First-principles data

NbSiP (I4/mmm)
functional: r2SCAN
energy above the hull (EAH): 106 meV atom⁻¹
cohesive energy (E<sub>coh</sub>): 5.46 eV atom⁻¹
N(E<sub>F</sub>): 0.38 per eV per atom
band value of the electronic specific heat coefficient: 2.70 mJ/(mol K²)
ρ: 5.30 g/cc

Sc5Sb4Se (Immm)
functional: r2SCAN
energy above the hull (EAH): 10 meV atom⁻¹
cohesive energy (E<sub>coh</sub>): 4.54 eV atom⁻¹
N(E<sub>F</sub>): 0.26 per eV per atom
band value of the electronic specific heat coefficient: 6.2 mJ/(mol K²)
ρ: 5.37 g/cc
spin-orbit-corrected formation energy per atom: -1.260 eV atom⁻¹

Ag<sub>2</sub>La<sub>3</sub> (I4/mmm)
functional: r2SCAN
energy above the hull (EAH): 7 meV atom⁻¹
cohesive energy (E<sub>coh</sub>): 3.72 eV atom⁻¹
N(E<sub>F</sub>): 0.95 per eV per atom
band value of the electronic specific heat coefficient: 11.15 mJ/(mol K²)
ρ: 6.99 g/cc

CaCu6O8 (Fm-3m)
functional: r2SCAN
energy above the hull (EAH): 78 meV atom⁻¹
cohesive energy (E<sub>coh</sub>): 4.25 eV atom⁻¹
N(E<sub>F</sub>): 0.16 per eV per atom
band value of the electronic specific heat coefficient: 5.9 mJ/(mol K²)
ρ: 4.75 g/cc

IrRhCoNb (Pmmm)
functional: r2SCAN
energy above the hull (EAH): 22 meV atom⁻¹
cohesive energy (E<sub>coh</sub>): 6.36 eV atom⁻¹
N(E<sub>F</sub>): 0.52 per eV per atom
band value of the electronic specific heat coefficient: 4.88 mJ/(mol K²)
ρ: 13.25 g/cc
spin-orbit-corrected formation energy per atom: -0.433 eV atom⁻¹

InY<sub>2</sub>S (R-3m)
functional: r2SCAN+rVV10
energy above the hull (EAH): 33 meV atom⁻¹
cohesive energy (E<sub>coh</sub>): 5.04 eV atom⁻¹
N(E<sub>F</sub>): 0.46 per eV per atom
band value of the electronic specific heat coefficient: 4.36 mJ/(mol K²)
ρ: 5.44 g/cc

ZrSrP<sub>2</sub> (R3m)
functional: r2SCAN
energy above the hull (EAH): 85 meV atom⁻¹
cohesive energy (E<sub>coh</sub>): 4.91 eV atom⁻¹
N(E<sub>F</sub>): 0.12 per eV per atom
band value of the electronic specific heat coefficient: 1.12 mJ/(mol K²)
ρ: 4.27 g/cc

AlPd<sub>4</sub>Hf<sub>3</sub> (P4/mmm)
functional: r2SCAN
energy above the hull (EAH): 86 meV atom⁻¹
cohesive energy (E<sub>coh</sub>): 5.57 eV atom⁻¹
N(E<sub>F</sub>): 0.63 per eV per atom
band value of the electronic specific heat coefficient: 11.84 mJ/(mol K²)
ρ: 12 g/cc
spin-orbit-corrected formation energy per atom: -0.687 eV atom⁻¹

bismuth iridate pyrochlore (Bi2Ir2O7)
functional: r2SCAN
energy above the hull (EAH): 0.0 meV atom⁻¹
cohesive energy (E<sub>coh</sub>): 4.63 eV atom⁻¹
N(E<sub>F</sub>): 0.37 per eV per atom
band value of the electronic specific heat coefficient: 9.5 mJ/(mol K²)
ρ: 11.01 g/cc
spin-orbit-corrected formation energy per atom: -1.048 eV atom⁻¹
observed: Sommerfeld coefficient 15.9 mJ/(mol K²) (in zero field, from 0.05 to 4 K, from the heat capacity, on a single crystal)

AgV2(P2O7)2 (P-1)
functional: r2SCAN
energy above the hull (EAH): 0.0 meV atom⁻¹
cohesive energy (E<sub>coh</sub>): 5.45 eV atom⁻¹
N(E<sub>F</sub>): 0.18 per eV per atom
band value of the electronic specific heat coefficient: 8.8 mJ/(mol K²)
ρ: 3.62 g/cc

PtNi<sub>4</sub>Ti (F-43m)
functional: r2SCAN
energy above the hull (EAH): 48 meV atom⁻¹
cohesive energy (E<sub>coh</sub>): 5.23 eV atom⁻¹
N(E<sub>F</sub>): 0.71 per eV per atom
band value of the electronic specific heat coefficient: 9.96 mJ/(mol K²)
ρ: 11.05 g/cc
spin-orbit-corrected formation energy per atom: -0.394 eV atom⁻¹

PdPt2Au8 (C2/m)
functional: r2SCAN
energy above the hull (EAH): 18 meV atom⁻¹
cohesive energy (E<sub>coh</sub>): 3.91 eV atom⁻¹
N(E<sub>F</sub>): 0.29 per eV per atom
band value of the electronic specific heat coefficient: 7.5 mJ/(mol K²)
ρ: 18.61 g/cc
spin-orbit-corrected formation energy per atom: -0.022 eV atom⁻¹

Ga<sub>3</sub>AgSr (I-4m2)
functional: r2SCAN
energy above the hull (EAH): 0.0 meV atom⁻¹
cohesive energy (E<sub>coh</sub>): 3.06 eV atom⁻¹
N(E<sub>F</sub>): 0.30 per eV per atom
band value of the electronic specific heat coefficient: 3.55 mJ/(mol K²)
ρ: 6.36 g/cc

Sn<sub>4</sub>Co<sub>2</sub>Sc<sub>3</sub> (C2/m)
functional: r2SCAN
energy above the hull (EAH): 58 meV atom⁻¹
cohesive energy (E<sub>coh</sub>): 4.26 eV atom⁻¹
N(E<sub>F</sub>): 0.46 per eV per atom
band value of the electronic specific heat coefficient: 9.81 mJ/(mol K²)
ρ: 6.57 g/cc
spin-orbit-corrected formation energy per atom: -0.417 eV atom⁻¹

Al<sub>6</sub>PtPd<sub>5</sub> (Immm)
functional: r2SCAN
energy above the hull (EAH): 46 meV atom⁻¹
cohesive energy (E<sub>coh</sub>): 4.90 eV atom⁻¹
N(E<sub>F</sub>): 0.30 per eV per atom
band value of the electronic specific heat coefficient: 8.6 mJ/(mol K²)
ρ: 8.64 g/cc
spin-orbit-corrected formation energy per atom: -0.911 eV atom⁻¹

Ra3U2N6 (I4/mmm)
functional: r2SCAN
energy above the hull (EAH): 33 meV atom⁻¹
cohesive energy (E<sub>coh</sub>): 5.12 eV atom⁻¹
N(E<sub>F</sub>): 0.20 per eV per atom
band value of the electronic specific heat coefficient: 5.1 mJ/(mol K²)
ρ: 9.35 g/cc
spin-orbit-corrected formation energy per atom: -1.153 eV atom⁻¹

Sn<sub>12</sub>ScSr<sub>3</sub> (P4/mmm)
functional: r2SCAN
energy above the hull (EAH): 92 meV atom⁻¹
cohesive energy (E<sub>coh</sub>): 3.37 eV atom⁻¹
N(E<sub>F</sub>): 0.39 per eV per atom
band value of the electronic specific heat coefficient: 14.7 mJ/(mol K²)
ρ: 6.57 g/cc
spin-orbit-corrected formation energy per atom: -0.335 eV atom⁻¹

AgAuGa4 (P4/mmm)
functional: r2SCAN
energy above the hull (EAH): 45 meV atom⁻¹
cohesive energy (E<sub>coh</sub>): 3.01 eV atom⁻¹
N(E<sub>F</sub>): 0.29 per eV per atom
band value of the electronic specific heat coefficient: 4.08 mJ/(mol K²)
ρ: 8.47 g/cc
spin-orbit-corrected formation energy per atom: -0.085 eV atom⁻¹

AgPtHf (P4/nmm)
functional: r2SCAN
energy above the hull (EAH): 90 meV atom⁻¹
cohesive energy (E<sub>coh</sub>): 5.70 eV atom⁻¹
N(E<sub>F</sub>): 0.28 per eV per atom
band value of the electronic specific heat coefficient: 2.01 mJ/(mol K²)
ρ: 14.86 g/cc
spin-orbit-corrected formation energy per atom: -0.712 eV atom⁻¹

Ag4Al5 (Cm)
functional: r2SCAN
energy above the hull (EAH): 37 meV atom⁻¹
cohesive energy (E<sub>coh</sub>): 3.27 eV atom⁻¹
N(E<sub>F</sub>): 0.30 per eV per atom
band value of the electronic specific heat coefficient: 6.30 mJ/(mol K²)
ρ: 6.36 g/cc

Ru<sub>2</sub>CoV (P4/mmm)
functional: r2SCAN
energy above the hull (EAH): 117 meV atom⁻¹
cohesive energy (E<sub>coh</sub>): 5.57 eV atom⁻¹
N(E<sub>F</sub>): 0.92 per eV per atom
band value of the electronic specific heat coefficient: 8.72 mJ/(mol K²)
ρ: 10.25 g/cc

Ti<sub>8</sub>C<sub>3</sub>P<sub>2</sub>N<sub>3</sub> (P-3m1)
functional: r2SCAN
energy above the hull (EAH): 65 meV atom⁻¹
cohesive energy (E<sub>coh</sub>): 6.48 eV atom⁻¹
N(E<sub>F</sub>): 0.29 per eV per atom
band value of the electronic specific heat coefficient: 11.0 mJ/(mol K²)
ρ: 4.92 g/cc

Ca2InBi6 (C2/m)
functional: r2SCAN+rVV10
energy above the hull (EAH): 121 meV atom⁻¹
cohesive energy (E<sub>coh</sub>): 2.82 eV atom⁻¹
N(E<sub>F</sub>): 0.43 per eV per atom
band value of the electronic specific heat coefficient: 9.09 mJ/(mol K²)
ρ: 8.65 g/cc
spin-orbit-corrected formation energy per atom: -0.346 eV atom⁻¹

Al<sub>4</sub>Zn<sub>3</sub>CuY<sub>2</sub> (P-4m2)
functional: r2SCAN
energy above the hull (EAH): 41 meV atom⁻¹
cohesive energy (E<sub>coh</sub>): 3.53 eV atom⁻¹
N(E<sub>F</sub>): 0.32 per eV per atom
band value of the electronic specific heat coefficient: 7.4 mJ/(mol K²)
ρ: 5.04 g/cc

tetragonal CaCuRhSi2 (I-4m2)
functional: r2SCAN
energy above the hull (EAH): 68 meV atom⁻¹
cohesive energy (E<sub>coh</sub>): 4.82 eV atom⁻¹
N(E<sub>F</sub>): 0.49 per eV per atom
band value of the electronic specific heat coefficient: 5.75 mJ/(mol K²)
ρ: 5.34 g/cc

Ni<sub>5</sub>Ge (Cmmm)
functional: r2SCAN
energy above the hull (EAH): 35 meV atom⁻¹
cohesive energy (E<sub>coh</sub>): 4.65 eV atom⁻¹
N(E<sub>F</sub>): 0.83 per eV per atom
band value of the electronic specific heat coefficient: 11.70 mJ/(mol K²)
ρ: 9.31 g/cc

Ga<sub>5</sub>NiLa<sub>3</sub> (P-62m)
functional: r2SCAN
energy above the hull (EAH): 125 meV atom⁻¹
cohesive energy (E<sub>coh</sub>): 4.03 eV atom⁻¹
N(E<sub>F</sub>): 0.52 per eV per atom
band value of the electronic specific heat coefficient: 10.98 mJ/(mol K²)
ρ: 6.85 g/cc

Sc<sub>2</sub>Ba<sub>2</sub>Sb<sub>2</sub>S (I4/mmm)
functional: r2SCAN+rVV10
energy above the hull (EAH): 49 meV atom⁻¹
cohesive energy (E<sub>coh</sub>): 4.53 eV atom⁻¹
N(E<sub>F</sub>): 0.94 per eV per atom
band value of the electronic specific heat coefficient: 15.54 mJ/(mol K²)
ρ: 5.03 g/cc
spin-orbit-corrected formation energy per atom: -1.451 eV atom⁻¹

In<sub>4</sub>Ag<sub>4</sub>Mg<sub>5</sub> (I4/m)
functional: r2SCAN
energy above the hull (EAH): 83 meV atom⁻¹
cohesive energy (E<sub>coh</sub>): 2.36 eV atom⁻¹
N(E<sub>F</sub>): 0.32 per eV per atom
band value of the electronic specific heat coefficient: 9.9 mJ/(mol K²)
ρ: 6.06 g/cc

InCr5Se8 (F-43m)
functional: r2SCAN
energy above the hull (EAH): 0.0 meV atom⁻¹
cohesive energy (E<sub>coh</sub>): 3.67 eV atom⁻¹
N(E<sub>F</sub>): 0.02 per eV per atom
band value of the electronic specific heat coefficient: 0.7 mJ/(mol K²)
ρ: 5.38 g/cc

ZnY<sub>4</sub>Se<sub>3</sub> (Pm-3m)
functional: r2SCAN
energy above the hull (EAH): 26 meV atom⁻¹
cohesive energy (E<sub>coh</sub>): 4.81 eV atom⁻¹
N(E<sub>F</sub>): 0.44 per eV per atom
band value of the electronic specific heat coefficient: 8.24 mJ/(mol K²)
ρ: 5.63 g/cc

CaGa2 (Imma)
functional: r2SCAN
energy above the hull (EAH): 22 meV atom⁻¹
cohesive energy (E<sub>coh</sub>): 3.17 eV atom⁻¹
N(E<sub>F</sub>): 0.26 per eV per atom
band value of the electronic specific heat coefficient: 1.80 mJ/(mol K²)
ρ: 4.74 g/cc